{"compound": "NiAs-type ScTe", "system": "-0.5% (10-10) biaxial strain", "method": "DFT (r2SCAN)", "density of states within about 0.2 eV of the Fermi level [states/eV per atom]": 0.774, "energy relative to the unstrained cell [meV/atom]": 0.572, "mean in-plane stress, positive in tension [GPa]": -0.595}
{"compound": "Cu2Cr3HfSe8", "space_group": "No. 166", "method": "DFT (r2SCAN)", "states at Fermi level with spin-orbit coupling [per eV per atom]": 0.30}
{"compound": "Hf2CuZn", "space_group": "Fm-3m", "method": "DFT (r2SCAN)", "net magnetic moment [μB per atom]": 0.24}
{"compound": "PbNi2F9", "space_group": "No. 5", "method": "r2SCAN+U", "mean Bader charge (Pb) [e]": 2.51, "mean Bader charge (Ni) [e]": 1.67, "mean Bader charge (F) [e]": -0.65}
{"compound": "K3MnCl7", "space_group": "P4/mbm", "method": "r2SCAN+U+rVV10", "Neel temperature [K]": 38, "mean field temperature [K]": 56, "Curie Weiss temperature [K]": 42, "magnon bandwidth [meV]": 18, "fastest magnon speed [km/s]": 2.3, "slowest magnon speed [km/s]": 1.2}
{"compound": "SrSnP", "space_group": "No. 129", "expt.": "electron–phonon coupling constant 0.55 (tetragonal CaGaN type, single crystal, by McMillan's formula, heat capacity with inverted McMillan formula), superconducting temperature 2.3 K (by heat capacity, on a single crystal)", "method": "DFT (r2SCAN)", "electron phonon coupling lambda": 0.59, "three lowest branches share of lambda [%]": 55, "superconducting temperature [K]": 1.3, "superconducting temperature anisotropic [K]": 1.7, "superconducting temperature by McMillan's formula [K]": 1.5, "superconducting temperature by Allen and Dynes formula [K]": 1.5}
{"compound": "Ba4TiIrO8", "space_group": "Cmmm", "method": "DFT (r2SCAN)", "electrons per atom (filled shells, Ba 5p)": 5.9, "band centre from the valence band top (filled shells, Ba 5p) [eV]": -11.98, "electrons per atom (filled shells, Ti 3d)": 2.0, "band centre from the valence band top (filled shells, Ti 3d) [eV]": -4.07, "electrons per atom (filled shells, Ir 5d)": 6.7, "band centre from the valence band top (filled shells, Ir 5d) [eV]": -3.59}
{"compound": "Zn2MoO4(TeO3)", "space_group": "No. 4", "system": "300 K", "method": "DFT (r2SCAN)", "lattice thermal conductivity (a) [W/(m K)]": 1.7, "lattice thermal conductivity (b) [W/(m K)]": 1.3, "lattice thermal conductivity (c) [W/(m K)]": 1.3}
{"compound": "ZrGeO4", "space_group": "No. 141", "expt.": "ZrGeO4 (I41/a): volume 10.41 Å³/atom (diffraction)", "method": "DFT (r2SCAN)", "volume [Å³ per atom]": 11.8}
{"compound": "Zr4MnGa3", "space_group": "No. 25", "method": "DFT (r2SCAN)", "shear modulus [GPa]": 61.1, "Young's modulus [GPa]": 155, "Poisson ratio": 0.27, "density [g/cm³]": 6.80, "hydrostatic bulk modulus [GPa]": 111, "universal anisotropy index": 1.1}
{"compound": "La8CoCu2", "space_group": "C2/m", "method": "HSE12", "density of states within about 0.4 eV of the Fermi level [states/eV per atom]": 0.788}
{"compound": "C15H13ClN2O2S", "space_group": "P-1", "method": "r2SCAN+rVV10", "distance to the next valence band [eV]": 0.00}